Calculated properties

| compound | space group | theory | remark | result | measured |
|---|---|---|---|---|---|
| SrPt2B | P6222 | DFT (r2SCAN) | - | energy above the ground-state hull 42 meV atom⁻¹; cohesive energy 5.62 eV atom⁻¹; Fermi-level density of states 0.48 per eV per atom; unrenormalised electronic heat capacity coefficient 4.56 mJ/(mol K²); ρ 11.64 g/cm³; formation enthalpy with spin-orbit coupling -0.739 eV atom⁻¹ | - |
| Ba2Au12Ga7 | P-3 | DFT (r2SCAN) | - | energy above the ground-state hull 55 meV atom⁻¹; cohesive energy 3.48 eV atom⁻¹; Fermi-level density of states 0.42 per eV per atom; unrenormalised electronic heat capacity coefficient 20.6 mJ/(mol K²); ρ 12.26 g/cm³; formation enthalpy with spin-orbit coupling -0.390 eV atom⁻¹ | - |
| V3Fe2Ru2 | R-3m | DFT (r2SCAN) | - | energy above the ground-state hull 87 meV atom⁻¹; cohesive energy 5.31 eV atom⁻¹; Fermi-level density of states 0.95 per eV per atom; unrenormalised electronic heat capacity coefficient 15.75 mJ/(mol K²); ρ 8.55 g/cm³ | - |
| Ni6Cu5Sn | Cmmm | DFT (r2SCAN) | - | energy above the ground-state hull 66 meV atom⁻¹; cohesive energy 4.20 eV atom⁻¹; Fermi-level density of states 0.61 per eV per atom; unrenormalised electronic heat capacity coefficient 17.2 mJ/(mol K²); ρ 9.45 g/cm³; formation enthalpy with spin-orbit coupling 0.021 eV atom⁻¹ | - |
| Sr2Pt6AlB | R-3m | DFT (r2SCAN) | - | energy above the ground-state hull 72 meV atom⁻¹; cohesive energy 5.58 eV atom⁻¹; Fermi-level density of states 0.32 per eV per atom; unrenormalised electronic heat capacity coefficient 7.5 mJ/(mol K²); ρ 12.44 g/cm³; formation enthalpy with spin-orbit coupling -0.791 eV atom⁻¹ | - |
| Zr3As | P42/n | DFT (r2SCAN) | - | energy above the ground-state hull 0.0 meV atom⁻¹; cohesive energy 5.82 eV atom⁻¹; Fermi-level density of states 0.68 per eV per atom; unrenormalised electronic heat capacity coefficient 6.40 mJ/(mol K²); ρ 6.97 g/cm³ | - |
| ScGa6Al | P4/mmm | DFT (r2SCAN) | - | energy above the ground-state hull 101 meV atom⁻¹; cohesive energy 3.24 eV atom⁻¹; Fermi-level density of states 0.38 per eV per atom; unrenormalised electronic heat capacity coefficient 7.12 mJ/(mol K²); ρ 5.95 g/cm³ | - |
| MnPd4Te | C2/m | DFT (r2SCAN) | - | energy above the ground-state hull 88 meV atom⁻¹; cohesive energy 3.97 eV atom⁻¹; Fermi-level density of states 0.37 per eV per atom; unrenormalised electronic heat capacity coefficient 5.22 mJ/(mol K²); ρ 10.44 g/cm³; formation enthalpy with spin-orbit coupling -0.310 eV atom⁻¹ | - |
| Zr2VPd4As4 | Pm | DFT (r2SCAN) | - | energy above the ground-state hull 29 meV atom⁻¹; cohesive energy 4.76 eV atom⁻¹; Fermi-level density of states 0.33 per eV per atom; unrenormalised electronic heat capacity coefficient 8.6 mJ/(mol K²); ρ 8.26 g/cm³ | - |
| Sr4BiTe3 | Pm-3m | r²SCAN+rVV10 | - | energy above the ground-state hull 105 meV atom⁻¹; cohesive energy 3.91 eV atom⁻¹; Fermi-level density of states 0.55 per eV per atom; unrenormalised electronic heat capacity coefficient 10.40 mJ/(mol K²); ρ 5.22 g/cm³; formation enthalpy with spin-orbit coupling -1.702 eV atom⁻¹ | - |
| BiCu2Se3 | Cc | r²SCAN+rVV10 | - | energy above the ground-state hull 76 meV atom⁻¹; cohesive energy 3.37 eV atom⁻¹; Fermi-level density of states 0.62 per eV per atom; unrenormalised electronic heat capacity coefficient 8.70 mJ/(mol K²); ρ 6.75 g/cm³; formation enthalpy with spin-orbit coupling -0.186 eV atom⁻¹ | - |
| MnPd4Au4 | I4/mmm | DFT (r2SCAN) | - | energy above the ground-state hull 14 meV atom⁻¹; cohesive energy 3.93 eV atom⁻¹; Fermi-level density of states 0.34 per eV per atom; unrenormalised electronic heat capacity coefficient 7.11 mJ/(mol K²); ρ 14.61 g/cm³; formation enthalpy with spin-orbit coupling -0.240 eV atom⁻¹ | - |
| Sc3Rh5Si2 | P4/mbm | DFT (r2SCAN) | - | energy above the ground-state hull 3 meV atom⁻¹; cohesive energy 5.93 eV atom⁻¹; Fermi-level density of states 0.26 per eV per atom; unrenormalised electronic heat capacity coefficient 6.0 mJ/(mol K²); ρ 7.52 g/cm³ | - |
| U2Ni2Sn | P4/mbm | DFT (r2SCAN) | - | energy above the ground-state hull 67 meV atom⁻¹; cohesive energy 4.97 eV atom⁻¹; Fermi-level density of states 0.80 per eV per atom; unrenormalised electronic heat capacity coefficient 9.40 mJ/(mol K²); ρ 12.02 g/cm³; formation enthalpy with spin-orbit coupling -0.300 eV atom⁻¹ | Sommerfeld coefficient 187 mJ/(mol K²) (from 7 to 17 K, from the heat capacity, on a single crystal) |
| Ag3MoBr8 | C222 | r²SCAN+U+rVV10 | - | energy above the ground-state hull 22 meV atom⁻¹; Fermi-level density of states 0.58 per eV per atom; unrenormalised electronic heat capacity coefficient 16.4 mJ/(mol K²); ρ 5.30 g/cm³ | - |
| YRh2Ga | P4/mmm | DFT (r2SCAN) | - | energy above the ground-state hull 64 meV atom⁻¹; cohesive energy 5.29 eV atom⁻¹; Fermi-level density of states 0.18 per eV per atom; unrenormalised electronic heat capacity coefficient 1.68 mJ/(mol K²); ρ 9.21 g/cm³ | - |
| Y3Pt2Ge4 | C2/m | DFT (r2SCAN) | - | energy above the ground-state hull 3 meV atom⁻¹; cohesive energy 5.41 eV atom⁻¹; Fermi-level density of states 0.38 per eV per atom; unrenormalised electronic heat capacity coefficient 8.10 mJ/(mol K²); ρ 8.43 g/cm³; formation enthalpy with spin-orbit coupling -1.046 eV atom⁻¹ | - |
| Li4LaCu3F12 | Im-3 | DFT (r2SCAN) | - | energy above the ground-state hull 27 meV atom⁻¹; cohesive energy 4.45 eV atom⁻¹; Fermi-level density of states 0.76 per eV per atom; unrenormalised electronic heat capacity coefficient 36.0 mJ/(mol K²); ρ 4.74 g/cm³ | - |
| Ag3CrO6 | Cmc21 | DFT (r2SCAN) | - | energy above the ground-state hull 74 meV atom⁻¹; cohesive energy 3.69 eV atom⁻¹; Fermi-level density of states 0.24 per eV per atom; unrenormalised electronic heat capacity coefficient 5.6 mJ/(mol K²); ρ 5.69 g/cm³ | - |
| Ba2PtAgZn | P21/m | DFT (r2SCAN) | - | energy above the ground-state hull 63 meV atom⁻¹; cohesive energy 3.31 eV atom⁻¹; Fermi-level density of states 0.63 per eV per atom; unrenormalised electronic heat capacity coefficient 7.45 mJ/(mol K²); ρ 7.01 g/cm³; formation enthalpy with spin-orbit coupling -0.470 eV atom⁻¹ | - |
| Pd5IrSe12 | C2/m | r²SCAN+rVV10 | - | energy above the ground-state hull 23 meV atom⁻¹; cohesive energy 3.77 eV atom⁻¹; Fermi-level density of states 0.22 per eV per atom; unrenormalised electronic heat capacity coefficient 9.4 mJ/(mol K²); ρ 7.39 g/cm³; formation enthalpy with spin-orbit coupling -0.315 eV atom⁻¹ | - |
| Ho5Tl3 | I4/mcm | DFT (r2SCAN) | 4f levels left out | energy above the ground-state hull 29 meV atom⁻¹; Fermi-level density of states 0.48 per eV per atom; unrenormalised electronic heat capacity coefficient 9.12 mJ/(mol K²); ρ 10.58 g/cm³; formation enthalpy with spin-orbit coupling -0.461 eV atom⁻¹ | - |
| Rb3Ag2NiBr9 | P-3m1 | r²SCAN+U+rVV10 | - | energy above the ground-state hull 34 meV atom⁻¹; Fermi-level density of states 0.24 per eV per atom; unrenormalised electronic heat capacity coefficient 8.7 mJ/(mol K²); ρ 4.74 g/cm³ | - |
| Zr6SiAs2 | P-62m | DFT (r2SCAN) | - | energy above the ground-state hull 0.0 meV atom⁻¹; cohesive energy 5.93 eV atom⁻¹; Fermi-level density of states 0.28 per eV per atom; unrenormalised electronic heat capacity coefficient 5.94 mJ/(mol K²); ρ 6.74 g/cm³ | - |
| Mg4Ag3Zn2 | C2/m | DFT (r2SCAN) | - | energy above the ground-state hull 77 meV atom⁻¹; cohesive energy 2.16 eV atom⁻¹; Fermi-level density of states 0.26 per eV per atom; unrenormalised electronic heat capacity coefficient 5.49 mJ/(mol K²); ρ 5.78 g/cm³ | - |
| Ni3IrGa | P21/c | DFT (r2SCAN) | - | energy above the ground-state hull 56 meV atom⁻¹; cohesive energy 4.95 eV atom⁻¹; Fermi-level density of states 0.79 per eV per atom; unrenormalised electronic heat capacity coefficient 9.25 mJ/(mol K²); ρ 12.17 g/cm³; formation enthalpy with spin-orbit coupling -0.170 eV atom⁻¹ | - |
| Ca2GaSi | Amm2 | DFT (r2SCAN) | - | energy above the ground-state hull 0.0 meV atom⁻¹; cohesive energy 3.52 eV atom⁻¹; Fermi-level density of states 0.28 per eV per atom; unrenormalised electronic heat capacity coefficient 2.64 mJ/(mol K²); ρ 2.96 g/cm³ | - |
| AuTa2Se6 | C2/m | r²SCAN+rVV10 | - | energy above the ground-state hull 19 meV atom⁻¹; cohesive energy 4.74 eV atom⁻¹; Fermi-level density of states 0.31 per eV per atom; unrenormalised electronic heat capacity coefficient 6.57 mJ/(mol K²); ρ 8.37 g/cm³; formation enthalpy with spin-orbit coupling -0.658 eV atom⁻¹ | - |
| Ca5In4Sn | P4/mmm | DFT (r2SCAN) | - | energy above the ground-state hull 48 meV atom⁻¹; cohesive energy 2.92 eV atom⁻¹; Fermi-level density of states 0.42 per eV per atom; unrenormalised electronic heat capacity coefficient 9.9 mJ/(mol K²); ρ 4.57 g/cm³; formation enthalpy with spin-orbit coupling -0.598 eV atom⁻¹ | - |
| Cs3PaNp2Se6 | C2/m | r²SCAN+rVV10 | - | energy above the ground-state hull 5 meV atom⁻¹; cohesive energy 4.65 eV atom⁻¹; Fermi-level density of states 0.46 per eV per atom; unrenormalised electronic heat capacity coefficient 13.0 mJ/(mol K²); ρ 6.53 g/cm³; formation enthalpy with spin-orbit coupling -1.682 eV atom⁻¹ | - |
| Ca2N2F | C2/c | DFT (r2SCAN) | - | energy above the ground-state hull 72 meV atom⁻¹; cohesive energy 4.69 eV atom⁻¹; Fermi-level density of states 0.23 per eV per atom; unrenormalised electronic heat capacity coefficient 2.75 mJ/(mol K²); ρ 2.86 g/cm³ | - |
| CaYMg2 | Fm-3m | DFT (r2SCAN) | - | energy above the ground-state hull 30 meV atom⁻¹; cohesive energy 2.48 eV atom⁻¹; Fermi-level density of states 0.77 per eV per atom; unrenormalised electronic heat capacity coefficient 7.20 mJ/(mol K²); ρ 2.52 g/cm³ | - |